DFT results

With r²SCAN, we obtain for rhombohedral Au₆Zn₈Sn (#148) a computed E_g (with SOC) of 0.00 eV. Calculations on tetragonal Ga₆AlAs₇ (#119) with r²SCAN yield a magnetic moment of 0.00 Bohr magnetons per atom. With GGA-PBEsol, we obtain for tetragonal Ta₃Nb₄N₇ (#139) a single-crystal elastic constant C33 of 598.5 GPa, a single-crystal elastic constant C44 of 73.64 GPa and a Poisson's ratio (Hill) of 0.337. Calculations on WC-type NbN with r²SCAN yield a pressure derivative of the highest mode frequency of 3.7 cm-1/GPa, a Grüneisen parameter of the highest-frequency mode of 2.30, a minimum mode Grüneisen parameter for frequencies at or above 50 cm-1 of 1.64 and an incompressibility of 330 GPa. As measured, NbN (hexagonal epsilon-NbN, P63/mmc) has a bulk modulus of 373.3 GPa (ceramic, 300 K, ultrasonic interferometry).